CsBrF [I4/mmm]
functional: r²SCAN+rVV10
average Bader charge of Cs: 0.89 e
average Bader charge of Br: -0.08 e
average Bader charge of F: -0.81 e

barium magnesium tungstate [I4/mmm]
functional: PBEsol
cell volume per atom: 13.2 Å^3/atom
measured: Ba2MgWO6 (Fm-3m): volume = 13.35 Å³/atom (diffraction)

KBa2O6Br [R-3]
functional: PBEsol
computed energy band gap: 1.58 eV

ordered W0.5Mo0.5Pt2 [P4/mmm]
functional: optB88-vdW
bulk modulus K: 260 GPa

Ca3Pt [Pnma]
functional: r2SCAN
worst-axis ρ0λ: 37.9 ×10⁻¹⁶ Ω m²

orthorhombic copper monotelluride, +4.5% biaxial (001) strain at constant perpendicular cell length
functional: r²SCAN+D3(BJ)
average nearest-neighbor distance: 2.619 Å
minimum first-shell distance around Te: 2.619 Å
first-shell Te bond distance (max.): 2.659 Å

B2 HfRu
functional: r2SCAN
Raman scattering efficiency S of the strongest mode: 0 ×10⁻⁹ per cm per sr
Raman efficiency (total): 0 ×10⁻⁹ per cm per sr

ordered Sr0.5Ca0.5S3 [C2], negative charge carriers (e⁻)
functional: HSE06+SOC
thermoelectric power at 600 K and a carrier density of 1e+18 cm⁻³: -636 μV/K
thermoelectric power at 600 K and a carrier density of 1e+19 cm⁻³: -439 μV/K
thermoelectric power at 600 K and a carrier density of 1e+20 cm⁻³: -258 μV/K
thermoelectric power at 600 K and a carrier density of 1e+21 cm⁻³: -127 μV/K

ordered Hf0.5Ti2.5C2 [C2/m]
functional: r2SCAN
modulus of rigidity (G): 117 GPa
modulus of elasticity: 288 GPa

BaHg2 [P6/mmm]
functional: r2SCAN
Ba 5d partial density of states at the Fermi level per eV per Ba atom: 1.24
Hg 5d partial density of states at the Fermi level per eV per Hg atom: 0.010

TaMo2N [Cmmm]
functional: PBEsol
cell volume per atom: 13.6 Å^3/atom

rhombohedral CuAlO2(01-12) with a rhombohedral PdCoO2(01-12) overlayer
functional: r²SCAN+rVV10
remark: this method failed a lab check: work of separation
W_sep: 2.95 J/m²

Ca3Ga4O9 [Cmm2]
functional: HSE06
computed energy band gap: 4.43 eV

BiSiTe3 [P-31m], Br_Te center, defect formation energy minimized over growth conditions
functional: r²SCAN+rVV10 with HSE06 band edges
charge-state +1 formation energy (EF at the VB maximum): 0.14 eV
charge-state -1 formation energy (EF at the VB maximum): 1.82 eV

ordered Mg0.625Zn0.375 [P63/mcm]
functional: r2SCAN
calculated density: 3.44 g/cc

NbWIr6 [P-6m2]
functional: r2SCAN
modulus of rigidity (G): 206 GPa
modulus of elasticity: 519 GPa
ν: 0.26
calculated density: 20.3 g/cc
incompressibility K: 360 GPa
universal elastic anisotropy (AU): 0.07

Mg8RuSn2 [Immm]
functional: r2SCAN
average QTAIM atomic volume of Mg: 7.9 Å3
average QTAIM atomic volume of Ru: 64.5 Å3
average QTAIM atomic volume of Sn: 53.1 Å3

potassium thioarsenite [P213]
functional: r²SCAN and r²SCAN+rVV10
electronic part of the relative permittivity (εel): 3.48
phonon contribution to the static permittivity: 4.31
n: 1.86
birefringence Δn: 0.000
R (below Eg): 0.091
electronic polarizability αe: 21.7 Å³ per formula unit

Ba2ScFeO6 [Fm-3m]
functional: AM05
remark: not the ground state
largest local spin magnetic moment μ_spin: 2.226 μB

LaNi4Sb2 [P42/mnm]
functional: r2SCAN
La 5d partial density of states at the Fermi level per eV per La atom: 0.52
La 4f partial density of states at the Fermi level per eV per La atom: 0.074
Ni 3d partial density of states at the Fermi level per eV per Ni atom: 0.98
Sb 5s partial density of states at the Fermi level per eV per Sb atom: 0.026
Sb 5p partial density of states at the Fermi level per eV per Sb atom: 0.39

antiperovskite Sr3PbO
functional: LDA
lowest Γ-point phonon frequency excluding acoustic modes (imaginary reported as negative): 77.22 cm^-1

cobalt ultraphosphate [P21/c]
functional: r²SCAN+U
hole mass along the a-axis: 3.2 m_0

orthorhombic CdUO4(010) with a cubic Na(110) overlayer
functional: r²SCAN+rVV10
remark: this method failed a lab check: work of separation
W_sep: 1.31 J/m²

Ga2Al3BiSb3As [P1]
functional: r2SCAN
net magnetization: 0.00 μ_B/atom